Simulation summary

| crystal | symmetry | system | functional | result | experiment |
|---|---|---|---|---|---|
| Y-Ga-Pb compound YGaPb | F-43m | - | PET-OMAD-S (machine-learned potential) | lowest ω_opt(Γ) (< 0 if imaginary) 92.80 cm⁻¹ | - |
| BN | P63/mmc | - | PBEsol | volumetric mass density 3.853 g/cm^3; average nearest-neighbor distance ⟨d_NN⟩ 1.749 Å; unit-cell edge length a 2.484 Å; unit-cell parameter c 4.004 Å; shortest distance between boron and a neighbouring atom 1.749 Å | BN (phase not stated): density = 2.25 g/cm³ (ceramic, 0 to 5% porosity) |
| PrPt2B | P6222 | - | r2SCAN | volumetric mass density 12.95 g/cm^3; energy above the lowest-energy combination of other phases -57 meV/atom; Fermi-level density of states 0.26 per eV per atom | - |
| Zr4RuRh | I422 | - | r2SCAN | net magnetization 0.00 μB per atom | - |
| NbS4 (niobium sulfide) | Ibam | - | HSEsol | calculated electronic band gap 1.72 eV | - |
| Ba-Pd-Hg compound Ba2PdHg | Fm-3m | - | r2SCAN | volumetric mass density 7.45 g/cm^3; energy above the lowest-energy combination of other phases 97 meV/atom; cohesive energy E_c 2.65 eV/atom; Fermi-level density of states 0.86 per eV per atom | - |
| AlP (aluminum phosphide) | Pbca | - | r²SCANh | volume 21.4 Å3/atom | - |
| ZrS2Cl2 | P-1 | - | HSE06+D3 | volume 22.7 Å3/atom | - |
| Ta-segregated Σ5(310) GB in Co | - | - | VASP (PBEsol) | grain boundary formation energy 0.438 J/m²; average segregation energy -1.17 eV per solute; solute embrittlement potency (EP) -0.903 eV per solute; segregation energy of the least strongly bound solute atom -1.17 eV | - |
| Mg-Zn compound MgZn2 | P6/mmm | - | a learned potential, quasi-harmonic to first order, on a structure that the potential relaxed and DFT didn't | mean linear thermal expansivity at 300 K calculated with a machine-learned force field (MLFF) 24.8 ppm/K; Grüneisen γ (300 K, ML potential) 1.76; thermal pressure coefficient at 300 K from a machine-learning potential 4.11 MPa/K; linear thermal expansion coefficient along the a axis at 300 K from a machine-learning potential 16.4 ppm/K; linear thermal expansivity parallel to b at T = 300 K (machine-learned force field) 16.4 ppm/K; linear thermal expansion coefficient α_c at 300 K calculated with a machine learning interatomic potential 41.6 ppm/K | - |
| MnP-type IrSi | Pnma | - | PBEsol | volumetric mass density 13.09 g/cm^3; average nearest-neighbor distance ⟨d_NN⟩ 2.409 Å; unit-cell edge length a 5.539 Å; unit-cell parameter b 3.211 Å; unit-cell parameter c 6.286 Å; ⟨d_NN⟩ (Ir site, 10-fold coordination) 2.649 Å | density = 13.1 g/cm³, a = 5.546 Å (powder, on the paper's own axes) |
| Hf2NbN2 | R3m | - | RPBE | calculated electronic band gap 0.00 eV | - |
| Tl3TaSe4 (thallium tantalum selenide) | I-43m | - | r²SCAN+rVV10 | formation enthalpy -0.68 eV/atom | - |
| Li5CuS3 | P3m1 | - | HSE06 | calculated electronic band gap 3.19 eV | - |
| HfTi2Se3S3 | R3 | - | HSE06 | calculated electronic band gap 0.61 eV | - |
| Ni3O4 | Cmmm | double counting: following, kelvin: 600 | PBEsol+DMFT at 600 K, paramagnetic | energy gap from paramagnetic DMFT 0.5 eV; maximum persistent local magnetic moment along one axis in the paramagnetic state (DMFT) 1.9 μB; maximum instantaneous local moment along a single axis (DMFT) 1.90 μB | - |